First-principles data

Li2CoZrO4 in I-4m2 by r2SCAN+U => V/N 10 Å^3/atom
trigonal Zn2Li6Si in #164 by DFT (PBE) => V/N 15 Å^3/atom
hcp Sr in P63/mmc by DFT (r2SCAN) => V/N 57 Å^3/atom; vs measured: Sr (Fm-3m): volume 56.32 Å³/atom (diffraction)
NaZn4Sb3 in P63/mmc by r2SCAN+rVV10 => V/N 24 Å^3/atom; vs measured: volume 24.94 Å³/atom (295 K, diffraction)
orthorhombic RuCrO4 in #65 by DFT (r2SCAN) => V/N 10 Å^3/atom
rhombohedral SnAuAg in #160 by DFT (PBEsol) => V/N 20 Å^3/atom
tetragonal platinum(II) sulfide in #131, -3% equibiaxial strain in (001) by DFT (PBE) => V/N 18 Å^3/atom; vs measured: unstrained PtS (P42/mmc): volume 18.36 Å³/atom (diffraction)
TaWMoAl in F-43m by EAM (force field) => V/N 17 Å^3/atom